DFT results

BiPd2Se3 in P-3m1; r2SCAN meta-GGA; V/N: 22 Å³ per atom
Mg-Rh-Ga compound MgRh₄Ga₃ in Pmmm; r2SCAN meta-GGA; V/N: 14 Å³ per atom
Ti₅N₄ (titanium nitride) in I4/m; r2SCAN meta-GGA; V/N: 11 Å³ per atom
gamma-GaSe, under 4.5 GPa pressure; rev-vdW-DF2; V/N: 22 Å³ per atom; vs lab value: GaSe (P63/mmc) at ambient pressure: volume = 24.24 Å³/atom (diffraction)
C6H4CuN6O2 in P21/m; r2SCAN+rVV10; V/N: 11 Å³ per atom; vs lab value: volume = 11.82 Å³/atom (120 K, diffraction)
In3P2Sb in I4/mmm, at 3 GPa; r2SCAN+SOC; V/N: 22 Å³ per atom
B₂PAs in P4̄m2; HSE06 hybrid DFT; V/N: 13 Å³ per atom
Li₂NiP₂S₆ in P312; r2SCAN meta-GGA; V/N: 19 Å³ per atom
Co4Ga in P-1; r2SCAN meta-GGA; V/N: 11 Å³ per atom
La2CoRuGe2 in P-4m2; r2SCAN meta-GGA; V/N: 21 Å³ per atom
FrLuSe₂ (francium lutetium selenide) in R3̄m; PET-MAD-S 1.6+D3(BJ) (machine-learned potential); V/N: 32 Å³ per atom
Y₃S₂ (yttrium sulfide) in R3̄m; HSE06 hybrid DFT; V/N: 24 Å³ per atom
tetradymite (Bi2Te2S) in R-3m; r2SCAN+rVV10; V/N: 32 Å³ per atom; vs lab value: volume = 32.48 Å³/atom (diffraction)
Sc₅Sb₄Te in I4/m; HSE06 hybrid DFT; V/N: 25 Å³ per atom
Y₂NiSi (yttrium nickel silicide) in Amm2; DFT (PBEsol); V/N: 21 Å³ per atom
LaTaS₄ (lanthanum tantalum sulfide) in I4₁/amd; r2SCAN+rVV10; V/N: 28 Å³ per atom
(NO)(IF₅)(NO₃) in P1̄; r2SCAN+rVV10; V/N: 13 Å³ per atom
C23H18Ag2N12 in P1; r2SCAN+rVV10; V/N: 11 Å³ per atom
GeSi₅ in R32; DFT (PBEsol); V/N: 20 Å³ per atom
langasite-type Ba₃Zn₃(TeO₆)(PO₄)₂; r2SCAN+rVV10; V/N: 14 Å³ per atom; vs lab value: volume = 14.28 Å³/atom (293 K, diffraction)
HfZr2TiN2 in Amm2; r2SCAN meta-GGA; V/N: 15 Å³ per atom
NaSe (sodium selenide) in C2/m; vdW-DF-cx; V/N: 25 Å³ per atom
WVSi₂ (tungsten vanadium silicide) in P4mm; DFT (PBEsol); V/N: 13 Å³ per atom
Mn-Co compound Mn₃Co₂ in R3̄m; r2SCAN meta-GGA; V/N: 12 Å³ per atom
Cu₆SbVTe₈ in P4̄m2; MACE-MPA-0 (machine-learned potential); V/N: 26 Å³ per atom
Ru-Ni-Cu compound RuNiCu₄ in P4/mmm; r2SCAN meta-GGA; V/N: 12 Å³ per atom
C32H40N2S2 in P-1; r2SCAN+rVV10; V/N: 9 Å³ per atom; vs lab value: volume = 9.28 Å³/atom (100 K, diffraction)
Co-Fe-Al compound Co₂FeAl in P4/mmm; r2SCAN meta-GGA; V/N: 11 Å³ per atom
Sr₂PtScO₆ (strontium platinum scandium oxide) in C2/m; r2SCAN meta-GGA; V/N: 13 Å³ per atom
Fe-Co-Ir compound Fe₂Co₃Ir₇ in Cmmm; HSEsol; V/N: 13 Å³ per atom
Ta-W-Ni compound TaWNi₁₄ in P4/mmm; r2SCAN meta-GGA; V/N: 11 Å³ per atom
KBa₂NpO₅ (potassium barium neptunium oxide) in Immm; r2SCAN meta-GGA; V/N: 20 Å³ per atom